{"formula": "CaPbMgCl6", "sg": "P-31c", "xc": "r2SCAN+rVV10", "average volume per atom [A^3/atom]": 26.7}
{"formula": "Na2CdGeSe4", "sg": "I-4", "xc": "PET-MAD-S 1.6 (machine-learned potential)", "average volume per atom [A^3/atom]": 28.6}
{"formula": "Y2Rh2Cu", "sg": "C2/c", "xc": "DFT (r2SCAN)", "average volume per atom [A^3/atom]": 19.2}
{"formula": "LuNi2Si2", "sg": "I4/mmm", "case": "-1% axial strain in the [100] direction", "xc": "DFT (r2SCAN)", "average volume per atom [A^3/atom]": 14.2}
{"formula": "SrPtAs", "sg": "I41md", "xc": "DFT (r2SCAN)", "average volume per atom [A^3/atom]": 23.2}
{"formula": "ScSbTe3", "sg": "R3m", "xc": "HSE06+D3", "average volume per atom [A^3/atom]": 28.9}
{"formula": "Ba2GdInTe5", "sg": "Cmc21", "xc": "vdW-DF-cx", "average volume per atom [A^3/atom]": 35.3, "experiment": "volume = 35.32 Å³/atom (153 K, diffraction)"}
{"formula": "YPt3Ga4", "sg": "P4/mmm", "xc": "DFT (r2SCAN)", "average volume per atom [A^3/atom]": 18.1}
{"formula": "ordered Sn0.25Si0.75", "sg": "Cmcm", "case": "(001) in-plane biaxial strain of -2%", "xc": "PET-OMAD-S (machine-learned potential)", "average volume per atom [A^3/atom]": 22.6}
{"formula": "Ba8As5F", "sg": "I-4", "xc": "r2SCAN+rVV10", "average volume per atom [A^3/atom]": 33.9}
{"formula": "SrMgNiPdSi2", "sg": "P21/m", "xc": "DFT (r2SCAN)", "average volume per atom [A^3/atom]": 18.4}
{"formula": "Y2ScInS6", "sg": "R3", "xc": "DFT (r2SCAN)", "average volume per atom [A^3/atom]": 23.5}
{"formula": "molybdenum(VI) oxide-II", "sg": "P21/m", "xc": "r2SCAN+rVV10", "average volume per atom [A^3/atom]": 12.3, "experiment": "MoO3 (Pnma): volume = 12.69 Å³/atom (diffraction)"}
{"formula": "AgZn2InO4", "sg": "I-42m", "case": "-2% axial strain in the [110] direction", "xc": "r2SCAN+D4+SOC", "average volume per atom [A^3/atom]": 13.6}
{"formula": "wolframite-type nickel tungstate", "case": "(100) in-plane biaxial strain of +1.5%", "xc": "DFT (r2SCAN)", "remark": "not the ground state", "average volume per atom [A^3/atom]": 10.8, "experiment": "unstrained NiWO4 (P2/c): volume = 10.65 Å³/atom (diffraction)"}
{"formula": "K3Mg2Mn4Zn6P9", "sg": "Cm", "xc": "DFT (r2SCAN)", "average volume per atom [A^3/atom]": 20.6}
{"formula": "Ba3ZrNb5O12", "sg": "P4/nmm", "xc": "DFT (r2SCAN)", "average volume per atom [A^3/atom]": 13.7}
{"formula": "chalcopyrite copper gallium sulfide", "case": "(001) in-plane biaxial strain of +0.75%", "xc": "DFT (PBEsol)", "average volume per atom [A^3/atom]": 18.4, "experiment": "unstrained CuGaS2 (I-42d): volume = 18.72 Å³/atom (diffraction)"}
{"formula": "NaAgInF6", "sg": "P42nm", "xc": "DFT (r2SCAN)", "average volume per atom [A^3/atom]": 14.3}
{"formula": "Y6SnS5", "sg": "C2/m", "xc": "DFT (r2SCAN)", "average volume per atom [A^3/atom]": 22.7}
{"formula": "SrLiAuGeS2Se2", "sg": "P1", "xc": "HISS", "average volume per atom [A^3/atom]": 23.9}
{"formula": "Co3NiCu2", "sg": "P4mm", "case": "-0.5% biaxial strain in the (001) plane", "xc": "PET-OMat-S (machine-learned potential)", "average volume per atom [A^3/atom]": 11.1}
{"formula": "CdAlSiN3", "sg": "P21", "case": "-1.5% biaxial strain in the (100) plane", "xc": "SevenNet-0 (machine-learned potential)", "average volume per atom [A^3/atom]": 11.4}
{"formula": "KNaTe", "sg": "Pnma", "xc": "r2SCAN+rVV10", "average volume per atom [A^3/atom]": 33.2, "experiment": "volume = 33.78 Å³/atom (diffraction)"}
{"formula": "Cr2Sn2S5", "sg": "Pbcm", "xc": "r2SCAN+rVV10", "average volume per atom [A^3/atom]": 21.4}
{"formula": "Mn6Fe17O32", "sg": "C2/m", "xc": "r2SCAN+U", "average volume per atom [A^3/atom]": 11.1}
{"formula": "V2CoNi6", "sg": "Fmmm", "xc": "DFT (r2SCAN)", "average volume per atom [A^3/atom]": 10.9}
{"formula": "La4SnAs2Te", "sg": "P2/m", "xc": "r2SCAN+rVV10", "average volume per atom [A^3/atom]": 31.9}
{"formula": "SbCu", "sg": "P63/mmc", "xc": "MS2", "average volume per atom [A^3/atom]": 18.7}
{"formula": "rock-salt europium telluride", "xc": "revPBE+D3", "average volume per atom [A^3/atom]": 32.8, "experiment": "volume = 35.68 Å³/atom (diffraction)"}
{"formula": "ThAg2", "sg": "P6/mmm", "xc": "DFT (r2SCAN)", "average volume per atom [A^3/atom]": 22.9, "experiment": "volume = 22.65 Å³/atom (diffraction)"}
{"formula": "MgFeAl6Si2O12(BO3)2", "sg": "Pmc21", "xc": "r2SCAN+U", "average volume per atom [A^3/atom]": 11.0}